Calculated properties

c-boron monoarsenide / DFT (LDA) / Poisson's ratio (Hill) 0.154 / polycrystalline longitudinal sound velocity 7.795 km/s / transverse sound velocity vt of the polycrystalline aggregate 4.984 km/s / Debye temperature derived from elastic moduli 686.7 K [lab value: Poisson's ratio = 0.22 (cubic), Debye temperature = 800 K (zincblende)]
antifluorite dimagnesium plumbide / DFT-PBEsol / Poisson's ratio (Hill) 0.247 / polycrystalline longitudinal sound velocity 3.640 km/s / transverse sound velocity vt of the polycrystalline aggregate 2.108 km/s / Debye temperature derived from elastic moduli 233.6 K [lab value: Poisson's ratio = 0.21, Debye temperature = 244 K]
zinc-blende GaP (space group F-43m), -0.8% biaxial strain in the (001) plane / DFT-PBEsol / Poisson's ratio (Hill) 0.250 / polycrystalline longitudinal sound velocity 6.175 km/s / transverse sound velocity vt of the polycrystalline aggregate 3.564 km/s / Debye temperature derived from elastic moduli 434.7 K [lab value: unstrained GaP (F-43m): Poisson's ratio = 0.31 (single crystal), longitudinal speed of sound = 6.3 km/s, transverse speed of sound = 3.75 km/s; unstrained GaP (sphalerite, F-43m): Debye temperature = 446 K]
rock-salt BaS (space group Fm-3m), at 1.5 GPa / DFT (LDA) / Poisson's ratio (Hill) 0.287 / polycrystalline longitudinal sound velocity 4.535 km/s / transverse sound velocity vt of the polycrystalline aggregate 2.478 km/s / Debye temperature derived from elastic moduli 264.3 K
aluminium antimonide / DFT-PBEsol / Poisson's ratio (Hill) 0.270 / empirical Vickers hardness estimate 4.405 GPa / polycrystalline longitudinal sound velocity 4.675 km/s / transverse sound velocity vt of the polycrystalline aggregate 2.624 km/s / Debye temperature derived from elastic moduli 282.5 K [lab value: Poisson's ratio = 0.268 (isotropic average of measured elastic constants), Knoop hardness = 4 GPa, longitudinal speed of sound = 4.85 km/s (298 K), transverse speed of sound = 2.84 km/s, Debye temperature = 292 K (zincblende, 300 K)]
Be₅Pd (space group F4̄3m) / DFT (LDA) / Poisson's ratio (Hill) 0.155 / polycrystalline longitudinal sound velocity 8.548 km/s / transverse sound velocity vt of the polycrystalline aggregate 5.462 km/s / Debye temperature derived from elastic moduli 874.1 K
MgZnO2 (space group P-4m2), -1.6% biaxial strain in the (100) plane / DFT-PBEsol / Poisson's ratio (Hill) 0.370 / polycrystalline longitudinal sound velocity 6.686 km/s / transverse sound velocity vt of the polycrystalline aggregate 3.034 km/s / Debye temperature derived from elastic moduli 449.8 K
MoV₂ (space group Fd3̄m) / DFT-r2SCAN / Poisson's ratio (Hill) 0.340 / polycrystalline longitudinal sound velocity 6.566 km/s / transverse sound velocity vt of the polycrystalline aggregate 3.235 km/s / Debye temperature derived from elastic moduli 447.0 K
auricupride (AuCu₃) / DFT-PBEsol / Poisson's ratio (Hill) 0.353 / polycrystalline longitudinal sound velocity 4.463 km/s / transverse sound velocity vt of the polycrystalline aggregate 2.128 km/s / Debye temperature derived from elastic moduli 305.0 K [lab value: Debye temperature = 285 K (calorimetric, low-temperature limit)]
zinc-blende InP (space group F-43m) / DFT-PBEsol / Poisson's ratio (Hill) 0.291 / polycrystalline longitudinal sound velocity 4.802 km/s / transverse sound velocity vt of the polycrystalline aggregate 2.606 km/s / Debye temperature derived from elastic moduli 294.5 K [lab value: Poisson's ratio = 0.36, longitudinal speed of sound = 5.13 km/s (zincblende, 300 K), transverse speed of sound = 3.1 km/s, Debye temperature = 321 K]
GaAl3As4 (space group P-43m) / DFT-PBEsol / Poisson's ratio (Hill) 0.264 / empirical Vickers hardness estimate 6.047 GPa / polycrystalline longitudinal sound velocity 5.526 km/s / transverse sound velocity vt of the polycrystalline aggregate 3.131 km/s / Debye temperature derived from elastic moduli 365.1 K
β-HgS (space group F-43m) / PET-OMAD-S (machine-learned potential) / Poisson's ratio (Hill) 0.390 / polycrystalline longitudinal sound velocity 3.175 km/s / transverse sound velocity vt of the polycrystalline aggregate 1.347 km/s / Debye temperature derived from elastic moduli 154.4 K [lab value: HgS (cinnabar, P3121): longitudinal speed of sound = 2.4 km/s, transverse speed of sound = 1.27 km/s; HgS (phase not stated): Debye temperature = 152 K (calorimetric, extrapolated to 0 K)]
GaAlN₂ (space group P3m1), biaxially strained by +2% in the (112̄0) plane / DFT-PBEsol / Poisson's ratio (Hill) 0.236 / polycrystalline longitudinal sound velocity 8.361 km/s / transverse sound velocity vt of the polycrystalline aggregate 4.914 km/s / Debye temperature derived from elastic moduli 723.6 K
zinc-blende boron nitride / DFT-PBEsol / Poisson's ratio (Hill) 0.122 / empirical Vickers hardness estimate 58.89 GPa / polycrystalline longitudinal sound velocity 16.06 km/s / transverse sound velocity vt of the polycrystalline aggregate 10.54 km/s / Debye temperature derived from elastic moduli 1905 K [lab value: Poisson's ratio = 0.121 (cubic, 298 K, isotropic aggregate average from single-crystal elastic constants), Vickers hardness = 45 GPa (cubic, 298 K), longitudinal speed of sound = 16000 m/s (zinc blende, orientational average, inelastic X-ray scattering), transverse speed of sound = 11200 m/s (zinc blende, orientational average, inelastic X-ray scattering), Debye temperature = 1700 K (zincblende)]
WMoCSi (space group Pmm2) / DFT-PBEsol / Poisson's ratio (Hill) 0.315 / polycrystalline longitudinal sound velocity 6.287 km/s / transverse sound velocity vt of the polycrystalline aggregate 3.268 km/s / Debye temperature derived from elastic moduli 466.9 K
half-Heusler VCoSn (space group F-43m) / DFT-PBEsol / Poisson's ratio (Hill) 0.337 / polycrystalline longitudinal sound velocity 5.526 km/s / transverse sound velocity vt of the polycrystalline aggregate 2.740 km/s / Debye temperature derived from elastic moduli 365.7 K